Simulation summary

When the rhombohedral CrTi4C5(10-11) surface (R-3m, no. 166) (outermost layer a half-occupied layer of C, subsurface Ti, C, Ti, C and Cr) is calculated with DFT-r2SCAN, the C surface-atom displacement along the outward normal, referenced to the slab center is -0.08 Å.
We ran DFT-r2SCAN on monoclinic TiSc2Se4 (C2/m, no. 12) and found that its average Bader charge of Sc is 1.76 e, its average Bader charge of Ti is 1.44 e and its average Bader charge of Se is -1.24 e.
We ran DFT-HSE06 on an In substitutional on vanadium in trigonal AuPdV2S4 (P-3m1, no. 164) (1 in 8) and found that its net magnetic moment of the simulation cell (spin only) is 2.222 Bohr magnetons and its maximum atom-resolved spin moment is 1.746 Bohr magnetons.
We ran r2SCAN+U on tetragonal MoZrO4 (I4_1/amd, no. 141) and found that its K0 is 271 GPa.
When the tetragonal W2NbSi6(110) surface (I4/mmm, no. 139) (9.1 Å film) is calculated with PET-OMat-S (machine-learned potential), the E_surf is 1.97 J m⁻².
We ran DFT-r2SCAN on Cs4UO2(CO3)3 (C2/c) and found that its average Bader charge of Cs is 0.90 e, its average Bader charge of U is 3.00 e, its average Bader charge of C is 2.33 e and its average Bader charge of O is -1.24 e.
We ran DFT-r2SCAN on a Zr substitutional on La in orthorhombic Cu2La2O5 (Pbam, no. 55) (1 in 8) and found that its DOS within ~0.4 eV of EF is 0.257 states/eV per atom.
When the stannite-type HgCu2GeS4(001) surface (outermost layer a half-occupied layer of Cu, subsurface 2 S, from the bulk band edges) is calculated with DFT-HSE06, the E_vac − E_CBM is 4.30 eV.
We ran r2SCAN+rVV10 on rhombohedral UFeBa3S6 (R-3c, no. 167) and found that its VB1–VB2 splitting in the spin channel of the VBM is 0.00 eV.
We ran DFT-r2SCAN on orthorhombic Sn2SiC3 (Imm2, no. 44) and found that its harmonic mean of the directional hole effective masses is 0.338 mₑ, its highest Γ-point phonon frequency of the simulation cell is 783.6 cm^-1 and its SiC–SnC mixing energy (F-43m endmembers as reference) is 62.79 meV/atom.
We ran DFT-r2SCAN on the orthorhombic PtNbSi(100) surface (Pnma, no. 62) (outermost layer Nb, subsurface Pt) and found that its Nb surface-atom displacement along the outward normal, referenced to the slab center is -0.38 Å.
When triclinic C17H12N2O (P-1, no. 2) is calculated with r2SCAN+rVV10, the carbon 2p occupation number per atom is 2.7, the occupied C 2p band center relative to the valence band maximum is -4.66 eV, the hydrogen 1s occupation number per atom is 0.7, the occupied H 1s band center relative to the valence band maximum is -5.43 eV, the oxygen 2p occupation number per atom is 4.1 and the occupied O 2p band center relative to the valence band maximum is -4.66 eV.
When conduction electrons in orthorhombic CaScO4B (Pnma, no. 62) is calculated with r2SCAN + SOC, the thermopower at 300 K for a doping level of 1e+18 cm⁻³ is -645 μV K⁻¹, the thermopower at 300 K for a doping level of 1e+19 cm⁻³ is -447 μV K⁻¹, the thermopower at 300 K for a doping level of 1e+20 cm⁻³ is -254 μV K⁻¹ and the thermopower at 300 K for a doping level of 1e+21 cm⁻³ is -80 μV K⁻¹.
We ran DFT-r2SCAN on the random-alloy phase of Sc1.958Al0.042O3 (Ia-3, no. 206) and found that its ⟨dNN(Sc–O)⟩ is 2.12 Å and its ⟨dNN(Al–O)⟩ is 1.99 Å.
When monoclinic AlBiSr2O6 (P2_1/c, no. 14) is calculated with DFT-r2SCAN, the Pugh's ratio B/G is 2.00, the P-wave velocity VP is 6.16 km s⁻¹, the sound velocity vT (shear mode) is 3.37 km s⁻¹, the average sound velocity is 3.76 km s⁻¹, the TD is 482 K and the κL,min is 1.3 W/m-K.
When monoclinic C6H8CoO4 (C2/c, no. 15) is calculated with r2SCAN+rVV10, the modulus of rigidity is 16.0 GPa, the modulus of elasticity in tension is 41.8 GPa, the lateral contraction ratio ν is 0.31, the volumetric mass density is 2.00 g/cc, the incompressibility K is 33.2 GPa and the universal anisotropy index (5G_V/GR + KV/KR − 6) is 2.2.
We ran DFT-r2SCAN on the (100) surface of Pb3O4 (P42/mbc) (ending in Pb (out of PbO2) over 2 O (out of PbO2) and Pb) and found that its mean of the two principal surface stresses (tension positive) is 0.0 N/m.
When hexagonal Ga3Ti4 (P6_3/m, no. 176) is calculated with DFT-r2SCAN, the imaginary dielectric function ε2 (interband only) at 0.5 eV is 54, the imaginary dielectric function ε2 (interband only) at 0.75 eV is 52, the imaginary dielectric function ε2 (interband only) at 1 eV is 38, the imaginary dielectric function ε2 (interband only) at 1.25 eV is 30, the imaginary dielectric function ε2 (interband only) at 1.5 eV is 28 and the imaginary dielectric function ε2 (interband only) at 2 eV is 21.
When tetragonal B3N2As (I-4m2, no. 119) is calculated with DFT-r2SCAN, the lowest zone-center optical phonon frequency (negative if imaginary) is 274.1 cm^-1, the direction-averaged lattice contribution to the thermal conductivity at 300 K is 100.2 W/m-K, the κ_lat ⊥ c at 300 K is 120.4 W/m-K and the average lattice thermal conductivity of the isotopically pure crystal at 300 K is 104.1 W/m-K.
When Mn3AlTe6 (Pm) is calculated with r2SCAN+rVV10, the average on-site force constant of Mn is 86 N/m, the average on-site force constant of Al is 134 N/m and the average on-site force constant of Te is 82 N/m.
We ran r2SCAN+rVV10 with HSE06 band edges on CuInSe2(101)/Al5C3N(0001) and found that its valence band offset of CuInSe2 with respect to Al5C3N is 0.0447 eV and its conduction band offset of CuInSe2 with respect to Al5C3N is -1.51 eV.
We ran DFT-r2SCAN on Mg2RhGa (P63/mmc) and found that its C11 is 165 GPa, its C12 is 91.9 GPa, its C13 is 57.4 GPa, its C33 is 101 GPa and its C44 is 37.1 GPa.
When rhombohedral Pt2Te3 (R-3m, no. 166) is calculated with r2SCAN+rVV10, the volume is 24.0 Å³ per atom. When it is measured, the volume is 23.54 Å³/atom (diffraction).
When tetragonal Ni3CuMo2Ti6 (I4mm, no. 107) is calculated with DFT (LDA), the DOS within ~0.4 eV of EF is 1.110 states/eV per atom.
When orthorhombic Zn3Ca2 (Cmcm, no. 63) is calculated with DFT-r2SCAN (remark: metallic, and in good metals electrons carry most of the heat), the Pugh's ratio B/G is 2.31, the P-wave velocity VP is 3.97 km s⁻¹, the sound velocity vT (shear mode) is 2.08 km s⁻¹, the average sound velocity is 2.33 km s⁻¹, the TD is 242 K and the κL,min is 0.55 W/m-K.
We ran DD-RSH-CAM on a Te monovacancy in rhombohedral Cd4TeSe3 (R3m, no. 160) (remark: further charges may be stable) and found that its charge-state transition level (2+/0) referenced to the VBM is 0.58 eV and its charge-state transition level (2+/0) under the CBM is 0.73 eV.
We ran r2SCAN+rVV10 on orthorhombic La5Ge2Sb2 (Cmce, no. 64) and found that its modulus of rigidity is 21.2 GPa, its modulus of elasticity in tension is 54.6 GPa, its lateral contraction ratio ν is 0.29, its volumetric mass density is 6.42 g/cc, its incompressibility K is 42.8 GPa and its universal anisotropy index (5G_V/GR + KV/KR − 6) is 3.9.
When a neutral Mg antisite on the Ni site in hexagonal NiMg5 (P-62m, no. 189) (36-atom cell, Ni-rich) is calculated with DFT-r2SCAN, the ΔEf is -0.05 eV.
We ran r2SCAN+U on Co2PaOsO8 (Cmmm) and found that its electron mass parallel to the a-axis is 1.1 mₑ, its electron effective mass along [010] is 1.7 mₑ and its electron m* (∥ c) is 5.4 mₑ.
When orthorhombic Ir3Ru2Ti3Si2O20 (Cmm2, no. 35) is calculated with r2SCAN+U (remark: the magnetic order is undecided), the net magnetic moment μ is 0.05 μB per atom.
When hexagonal AlGa3Sc2 (P6_3/mmc, no. 194) is calculated with DFT-r2SCAN, the average imaginary part of the interband relative permittivity (800–2500 nm) is 32.
We ran DFT-r2SCAN on tetragonal V2PaYO8 (I-4m2, no. 119) and found that its opposite-spin valence band edge below the VBM is 3.17 eV and its width of the fully spin-polarized energy window above the CBM is 0.06 eV.